First ionisation energy
- cadmium: 8.99 eV
- strontium: 5.69 eV